Computed values

- CaMgPd (Pnma, #62): r2SCAN meta-GGA electrons per atom (filled shells, Pd 4d) 9.7, band centre from the Fermi level (filled shells, Pd 4d) -3.05 eV
- amorphous Al0.75Si0.16Y0.09OxNy (N/(N+O) = 0.39): r2SCAN+rVV10 (remark: a learned potential made the glass; this method failed its lab check; its conductivities tend to be low) Allen-Feldman thermal conductivity (600 K) 1.57 W/(m K)
- orthorhombic silicon monophosphide (Cmc21, #36), geometry: r2SCAN-rVV10: PBE0 theoretical band gap 2.53 eV [expt.: band gap = 1.71 eV]
- Li2SnGeCl6 (R3): r2SCAN+rVV10 energy above hull 24 meV/atom, cohesive energy 3.34 eV/atom, density 2.85 g/cm³, formation energy with spin-orbit coupling -1.477 eV/atom
- Ag2CO3 (P21/m): r2SCAN meta-GGA bulk over shear modulus 3.87, longitudinal sound speed 3.78 km/s, transverse sound speed 1.66 km/s, mean sound speed 1.87 km/s, Debye temperature 240 K, minimum lattice thermal conductivity 0.73 W/(m K)
- CrAl2ScN (P4/mmm, #123), at the lattice parameters of CrFe2ScN: PBEsol+DMFT largest lasting moment of a d shell in the paramagnet 0.423 μB, largest instantaneous moment of a d shell 1.955 μB, mass enhancement of the quasiparticles 1.200
- Sr5Ga2F16 (Ccce, #68): r2SCAN meta-GGA highest phonon frequency 585 cm-1, mean phonon frequency 247 cm-1, Debye temperature of the mean phonon frequency 473 K, widest phonon gap 15 cm-1, zero point energy 45.9 meV/atom, isochoric specific heat at 298 K 0.566 J/(g K)
- Hf3Zn2Al4 (C2/m): r2SCAN meta-GGA electrons per atom (filled shells, Hf 5d) 3.4, band centre from the Fermi level (filled shells, Hf 5d) -2.43 eV, electrons per atom (filled shells, Zn 3d) 9.9, band centre from the Fermi level (filled shells, Zn 3d) -7.90 eV, electrons per atom (filled shells, Al 3p) 2.5, band centre from the Fermi level (filled shells, Al 3p) -3.57 eV
- CaCoRhSi2 (I-4m2, #119): r2SCAN meta-GGA states at the Fermi level per eV per atom of its element (Ca 3d) 0.22, states at the Fermi level per eV per atom of its element (Co 3d) 0.46, states at the Fermi level per eV per atom of its element (Rh 4d) 0.22, states at the Fermi level per eV per atom of its element (Si 3p) 0.20
- BaNiZn11 (C2/m): r2SCAN meta-GGA interband ε2 (0.5 eV) 118, interband ε2 (0.75 eV) 64, interband ε2 (1 eV) 48, interband ε2 (1.25 eV) 38, interband ε2 (1.5 eV) 30, interband ε2 (2 eV) 29
- ScHfPd4 (C2/m): r2SCAN meta-GGA unscreened plasma energy of free electrons 4.10 eV, least unscreened plasma energy over polarisations 3.92 eV, lowest plasmon 10.49 eV, sunlight absorbed by an opaque piece 48 %, daylight through a 10 nm film 41 %, width of hyperbolic range 0.00 eV
- Im-3m Ta(110)/I-42d CuGaS2(101) stack: r2SCAN+rVV10 with HSE06 band edges (remark: this method failed a lab check: a barrier's change between two metals on one substrate) electron barrier 1.14 eV, hole barrier 1.05 eV